First-principles data

formula, space group, system, experimental value, functional, remark, result
NaGdAs2O7, C2, -, -, r²SCAN shifted to the HSE06 gap, -, direct absorption edge (α = 1 μm⁻¹) 5.93 eV; calculated absorption onset relative to the band gap 0.26 eV; direct absorption edge (α = 10 μm⁻¹) 6.81 eV; direct absorption coefficient at 589 nm 0.00 per μm; theoretical maximum power conversion efficiency of a 0.5 μm thick solar cell from direct absorption 0.0 %
rhombohedral Sr3Lu4O9, "R32, #155", conduction-band electrons, -, r²SCAN with spin–orbit coupling, -, "S (600 K, doping 1e+18 cm⁻³) -490 μV K⁻¹; S (600 K, doping 1e+19 cm⁻³) -294 μV K⁻¹; S (600 K, doping 1e+20 cm⁻³) -121 μV K⁻¹; S (600 K, doping 1e+21 cm⁻³) -9 μV K⁻¹"
Ba3CaFe2O9, P-3m1, -, -, rMS-RPBEl, -, largest local magnetic moment (spin contribution) 2.291 Bohr magnetons
monoclinic Sr12P5N2, "C2/m, #12", -, -, r²SCAN+rVV10, "metallic, and in good metals electrons carry most of the heat", Pugh's ratio B/G 2.15; longitudinal elastic wave velocity (vl) 4.28 km/s; sound velocity vT (shear mode) 2.29 km/s; Debye sound velocity vD 2.56 km/s; Debye temperature θD 242 K; minimum phonon thermal conductivity 0.50 W/mK
triclinic ZnNi9O10, "P-1, #2", -, -, r²SCAN+U shifted to the HSE06 gap, -, n(0) 2.18; electronic dielectric constant 4.74; refractive index at 589 nm 2.24; birefringence Δn at long wavelengths 0.002; Δn(589 nm) 0.002; Abbe value 25
rhombohedral Zr8C3ON3, "R-3m, #166", -, -, r2SCAN meta-GGA, -, bare intraband plasma frequency ħω_p 4.22 eV; unscreened plasma energy (minimum over polarisation directions) 3.73 eV; lowest bulk plasmon energy 16.30 eV; Q_LSP (−ε′/ε″) at 633 nm 0.49; solar absorptance at zero transmittance 43 %; visible transmittance T_vis at a film thickness of 10 nm 42 %
monoclinic PbCuPuS3, "P21/m, #11", -, -, r²SCAN shifted to the HSE06 gap, -, calculated absorption onset relative to the band gap 0.07 eV; direct absorption edge (α = 10 μm⁻¹) 2.30 eV; direct absorption coefficient at 589 nm 6.0 per μm; theoretical maximum power conversion efficiency of a 0.5 μm thick solar cell from direct absorption 22.9 %
monoclinic GdBiO3, "Cm, #8", -, -, r2SCAN meta-GGA, -, shear elastic modulus 28.2 GPa; Young modulus 73.3 GPa; lateral contraction ratio ν 0.30; calculated density 7.96 g/cc; K 59.6 GPa; universal anisotropy index A^U 0.39
SrBeF4, P21/c, -, -, r2SCAN meta-GGA, -, elastic stiffness C44 28.4 GPa; elastic stiffness C55 19.1 GPa; elastic stiffness C66 38.8 GPa; elastic stiffness C15 -9.8 GPa; elastic stiffness C25 1.2 GPa; elastic stiffness C35 -7.4 GPa
tetragonal La2Pd3AgGe4, "P-4m2, #115", -, -, r2SCAN meta-GGA, -, "Re(ε) at 633 nm -2.1; optical dielectric constant (imaginary part, 633 nm) 12"
Tl2AgU2Se6, C2/m, -, -, r²SCAN+rVV10, -, thallium electric field gradient (Vzz) -6.39 ×10²¹ V/m²; silver electric field gradient (Vzz) -2.45 ×10²¹ V/m²; electric field gradient asymmetry η at the silver nucleus 0.78
R-3m CaCN2(01-12) on R-3m RbHoS2(0001), -, -, -, r²SCAN+rVV10, -, ideal work of separation 0.18 J m-2; minimum distance across the interface d_min 3.30 Å; interface dipole (ID) 0.39 eV
orthorhombic Fe2ScOsO8, "Cmmm, #65", -, -, r²SCAN+U, -, average QTAIM charge of Fe 1.96 e; average QTAIM charge of Sc 2.13 e; average QTAIM charge of Os 2.76 e; average QTAIM charge of O -1.10 e
orthorhombic Y2Ni9In, "Cmmm, #65", -, -, r2SCAN meta-GGA, -, g(EF) 0.72 per eV per atom
(001)-oriented monoclinic PdTlAs surface, "C2/m, #12", -, -, r2SCAN meta-GGA, -, surface energy per unit area 0.12 J m-2
tetragonal aurous iodide (AuI), "P42/ncm, #138", -, "a = 4.355, c = 13.709 Å (295 K, synchrotron powder XRD)", r²SCAN-L, -, cell length a 4.451 Å; c-axis lattice parameter 14.264 Å
BN(110) [F-43m] on a WN(0001) [P-6m2] substrate, -, -, -, r²SCAN+rVV10, an idealized interface; this method failed its lab check, clamped-ion interfacial 1/C -1.1 m²/F; ΔEOT (frozen ions) -0.4 Å
orthorhombic SrMgGe, "Pnma, #62", native magnesium interstitial, -, r²SCAN with HSE06 band edges, further charges may be stable, double donor level (2+/+) above Ev 0.37 eV; double donor level (2+/+) below Ec 0.02 eV; donor level (+/0) above Ev 0.39 eV; donor level (+/0) below Ec 0.01 eV
trigonal FeCo2, "P-3m1, #164", -, -, r2SCAN meta-GGA, -, CIELAB lightness 77; CIE a* 3; CIELAB b* 2; chroma in the CIE L*a*b* colour space 4
hexagonal tricalcium dinitride (Ca3N2), "P63/mmc, #194", -, -, PET-OMAD-S (machine-learned potential), -, stiffness matrix element C44 42.51 GPa; VRH Poisson's ratio 0.301; aggregate compressional wave velocity VP 6.545 km/s; transverse elastic wave velocity in the polycrystal 3.491 km/s; elastic Debye temperature θD 438.4 K
trigonal CaMnRuO6, "P312, #149", -, -, r²SCAN+U, -, formation energy from the elements -1.87 eV per atom
monoclinic ordered SrSe0.2S0.8, "C2/m, #12", "native sulfur interstitial, defect formation energy minimized over growth conditions", -, r²SCAN+rVV10 with HSE06 band edges, -, defect formation energy at the valence band maximum (q = +2) 1.20 eV; defect formation energy at the valence band maximum (q = +1) 1.43 eV; defect formation energy at the valence band maximum (q = 0) 1.71 eV; defect formation energy at the valence band maximum (q = -2) 7.74 eV
cubic manganese(IV) oxide (MnO2), "Fd-3m, #227", -, -, r²SCAN+U, -, average on-site force constant of Mn 465 N/m; average on-site force constant of O 249 N/m
As7I3, P-3, -, -, r²SCAN+rVV10, -, formation energy from the elements -0.06 eV per atom
(001)-oriented tetragonal NiPt3 surface, "I4/mmm, #139", "outermost layer 2 Pt, subsurface NiPt and, on the other side, outermost layer NiPt, subsurface 2 Pt", -, r2SCAN meta-GGA, -, mean E_surf 2.12 J m-2; mean direction-averaged surface stress (tensile positive) 2.7 N/m
orthorhombic ordered Mn2Ga0.5Al0.5, "Cmmm, #65", -3.6% (001) biaxial strain, -, r2SCAN meta-GGA, -, volume per atom 10.8 Å^3/atom
Li(111) [Im-3m] contact to Ca2PI(0001) [R-3m], -, -, -, r²SCAN+rVV10 with HSE06 band edges, this method failed a lab check: a barrier's change between two metals on one substrate, ΦBn 0.613 eV; ΦBp 1.71 eV
V2AlC(0001) [P63/mmc] on a Ta4AlC3(0001) [P63/mmc] substrate, -, -, -, r²SCAN+rVV10, -, ideal work of separation 5.50 J m-2; minimum distance across the interface d_min 2.59 Å; V_CPD 0.19 eV
tetragonal TaMoN, "P4/nmm, #129", -, -, SevenNet-0 (machine-learned potential), -, lowest Γ-point phonon frequency excluding acoustic modes (imaginary reported as negative) 83.90 cm-1
orthorhombic magnesium metaniobate (MgNb2O6), "Pbcn, #60", evaluated at temperature T = 300 K, -, r2SCAN meta-GGA, -, cubic anharmonic force as a percentage of the harmonic force at classical thermal displacements 14; percentage contribution of four-phonon processes to the scattering of heat-carrying phonons 3; off-diagonal contribution to lattice thermal conductivity in percent 10
tetragonal Tl2MoCl6, "I4/mmm, #139", -, -, r²SCAN+U+rVV10 shifted to the HSE06 gap, -, calculated absorption onset relative to the band gap 1.04 eV; direct absorption edge (α = 10 μm⁻¹) 2.38 eV; direct absorption coefficient at 589 nm 0.48 per μm; theoretical maximum power conversion efficiency of a 0.5 μm thick solar cell from direct absorption 10.1 %
(001)-oriented orthorhombic CaFe4O6 surface, "Cmcm, #63", "outermost layer a half-occupied layer of O, subsurface Fe, from the bulk band edges", -, r²SCAN+U, -, VBM depth below vacuum 4.59 eV